Simulation summary

formula	space group	case	method	remark	result	experiment
MgPd5Ga2	I4/mmm	-	r²SCAN	-	mean density of states in a window of roughly ±0.4 eV centred on EF 0.253 states/eV per atom	-
PdSe2	P21/c	As on Se's site	r²SCAN+rVV10 with HSE06 band edges	further charges may be stable	unpaired electron count at charge 0 1; unpaired electron count at charge -1 0.00	-
CoIr	C2/m	-	r²SCAN	-	bare Drude plasma energy 5.43 eV; unscreened plasma energy (minimum over polarisation directions) 4.66 eV; −ε′/ε″ (633 nm) 0.20; opaque-surface solar absorptance α_sol 33 %; visible transmittance T_vis at a film thickness of 10 nm 11 %; spectral width of the hyperbolic regime 0.00 eV	-
CrMnCoSi	F-43m	-	PBEsol+SOC	doubtful	mean density of states in a window of roughly ±0.2 eV centred on EF 0.303 states/eV per atom; max. atomic spin moment ms 2.429 Bohr magnetons; largest absolute orbital contribution to an atom's magnetic moment 0.025 Bohr magnetons	-
CaPt2AuO6	Cmmm	-	r²SCAN	-	atomic volume 12.3 A^3/atom	-
SrCa3Ge2	Pmc21	electrons	r²SCAN+SOC	The undoped crystal's own electrons and holes change the coefficient by 10 μV/K or more up to 10¹⁸ per cm³ at 900 K, and the second set's often at heavier doping and lower temperature too. Those values hang on the gap, and on giving electrons and holes the same relaxation time. r2SCAN usually makes a gap too narrow. HSE06 gives these bands a gap of 0.81 eV	thermopower at 600 K for a doping level of 1e+18 cm⁻³ -468 μV K⁻¹; thermopower at 600 K for a doping level of 1e+19 cm⁻³ -278 μV K⁻¹; thermopower at 600 K for a doping level of 1e+20 cm⁻³ -134 μV K⁻¹; thermopower at 600 K for a doping level of 1e+21 cm⁻³ -81 μV K⁻¹	-
Ca4Si2O7F2	P21/c	F on O's site, site 4e at 0.3 0.54 0.84, in the growth that favours it most	r²SCAN with HSE06 band edges	-	defect formation energy of the +1 charge state for EF at the valence band edge -3.12 eV; defect formation energy of the 0 charge state for EF at the valence band edge 2.51 eV; defect formation energy of the -1 charge state for EF at the valence band edge 6.92 eV	-
BaTeF6	Fdd2	-	r²SCAN	-	ε_inf 2.44; vibrational part of the static dielectric constant 5.42; refractive index n 1.56; n_max − n_min 0.024; optical reflectivity at photon energies below Eg 0.048; optical polarizability 9.99 Å³ per formula unit	-
V4W2Al3	P-1	-	r²SCAN	-	mean atoms-in-molecules (AIM) charge on V 0.34 e; mean atoms-in-molecules (AIM) charge on W -1.18 e; mean atoms-in-molecules (AIM) charge on Al 0.33 e	-
CdPd3O4	Pm-3n	electrons as charge carriers	r²SCAN+SOC	The undoped crystal's own electrons and holes change the coefficient by 10 μV/K or more up to 10²¹ per cm³ at 300 K, up to 10²¹ at 600 K and up to 10²¹ at 900 K, and the second set's often at heavier doping and lower temperature too. Those values, of which some even have their sign reversed, hang on the overlap, and on giving electrons and holes the same relaxation time. r2SCAN can close a real gap	peak relaxation-time-normalized power factor at 300 K 10 ×10¹⁰ W/(m K² s); peak relaxation-time-normalized power factor at 600 K 10 ×10¹⁰ W/(m K² s); peak relaxation-time-normalized power factor at 900 K 6.2 ×10¹⁰ W/(m K² s)	-
RbIn2	Imma	-	LDA	-	calculated bandgap 0.00 eV	-
Cu2MgSnTe4	I-4	H_i	r²SCAN+rVV10 with HSE06 band edges	-	(0/1+) charge transition level above the VBM 0.69 eV; (0/1+) charge transition level below the CBM 0.02 eV	-
AgSbSe	C2/m	-	GGA-PBEsol	-	lowest ω_opt(Γ) (< 0 if imaginary) 33.55 cm⁻¹	-
SrInAs	Pnma	hole transport	r²SCAN+SOC	The undoped crystal's own electrons and holes change the coefficient by 10 μV/K or more up to 10²⁰ per cm³ at 300 K, up to 10²⁰ at 600 K and up to 10²⁰ at 900 K, and the second set's often at heavier doping and lower temperature too. Those values, of which some even have their sign reversed, hang on the overlap, and on giving electrons and holes the same relaxation time. r2SCAN can close a real gap. HSE06 gives these bands no gap	thermopower at 900 K for a doping level of 1e+18 cm⁻³ -2 μV K⁻¹; thermopower at 900 K for a doping level of 1e+19 cm⁻³ -2 μV K⁻¹; thermopower at 900 K for a doping level of 1e+20 cm⁻³ 7 μV K⁻¹; thermopower at 900 K for a doping level of 1e+21 cm⁻³ 35 μV K⁻¹	-
HfZrS2Te2	-	two-dimensional structure, +0.5% in-plane uniaxial strain perpendicular to the shortest lattice vector	r²SCAN	-	in-plane transverse strain -0.091 %	-
Ti5NbPd4	P4/mmm	-	r²SCAN	-	mean atoms-in-molecules (AIM) charge on Ti 1.23 e; mean atoms-in-molecules (AIM) charge on Nb -0.61 e; mean atoms-in-molecules (AIM) charge on Pd -1.39 e	-
K2La2O(BO3)2	P21/c	-	r²SCAN	-	stiffness matrix element C46 -1.2 GPa	-
MgNiF5	P21/c	-	r²SCAN+U	without LO-TO splitting	maximum zone-center phonon frequency (no LO-TO splitting) 714 cm⁻¹	-
TiWNi6	P-6m2	-	r²SCAN, from the Fermi surface	-	mean intraband plasma frequency 3.16 eV	-
BaScP	P4/nmm	-	r²SCAN+rVV10	-	Ba 5d partial density of states at the Fermi level per eV per Ba atom 0.51; Sc 3d partial density of states at the Fermi level per eV per Sc atom 0.99; P 3p partial density of states at the Fermi level per eV per P atom 0.11	-
La3Ge3Br2	C2/m	-	r²SCAN+rVV10	-	density of states at the Fermi energy 0.27 per eV per atom	-
Zr2Se	P63/mmc	(11-20) facet, thickness t = 3.5 Å	HSE06	doubtful	calculated bandgap 0.33 eV	-
Hf5ZrSe3	R3	-	HSE06	-	atomic volume 21.1 A^3/atom	-
Na6(PO4)2·H2O	C2/c	-	r²SCAN	-	atomic volume 11.1 A^3/atom	volume 11.35 Å³/atom (diffraction)
CdSnSSe	P-6m2	at the lattice parameters of CdPbSSe	PET-MAD-S 1.6 (machine-learned potential)	-	lowest ω_opt(Γ) (< 0 if imaginary) -27.45 cm⁻¹	-
NaTlO2	R-3m	-	r²SCAN shifted to the HSE06 gap	-	calculated onset energy in excess of the band gap Eg 0.72 eV; absorption threshold for vertical transitions at α = 10 μm⁻¹ 3.09 eV; α_dir(589 nm) 0.16 per μm; maximum theoretical PV efficiency for a 0.5-micrometer-thick absorber (direct absorption only) 10.9 %	-
Ag6RhF8	R-3m	-	r²SCAN	-	imaginary part of the dielectric constant due to interband transitions at 0.5 eV 2.0; imaginary part of the dielectric constant due to interband transitions at 0.75 eV 6.2; imaginary part of the dielectric constant due to interband transitions at 1 eV 0.52; imaginary part of the dielectric constant due to interband transitions at 1.25 eV 0.02; imaginary part of the dielectric constant due to interband transitions at 1.5 eV 1.2; imaginary part of the dielectric constant due to interband transitions at 2 eV 1.8	-
Lu5ZrMnCo9Si2	P3m1	-	r²SCAN	-	elastic shear modulus 66 GPa; Young's modulus (Y) 169 GPa	-
TaNb2W3	P4/mmm	-	r²SCAN	-	bulk modulus B0 247 GPa	-
MnNi2Cu	P4/mmm	-	r²SCAN+SOC	-	μ_orb of Ni (spins ∥ c) 0.029 Bohr magnetons; μ_orb of Cu (spins ∥ c) 0.004 Bohr magnetons; local orbital moment on Ni for spin quantisation along the a axis 0.028 Bohr magnetons; local orbital moment on Cu for spin quantisation along the a axis 0.006 Bohr magnetons	-
largely disordered La3Mo on amorphous Al2O3	-	-	r²SCAN with HSE06 band edges	a learned potential made the glass; doubtful	Schottky barrier height for holes 5.104 eV	-
CaNiAl	Pbcm	-	r²SCAN	-	L* value 79; a* value 0.00; b* coordinate in CIELAB colour space 4; C* (CIELAB color) 4	-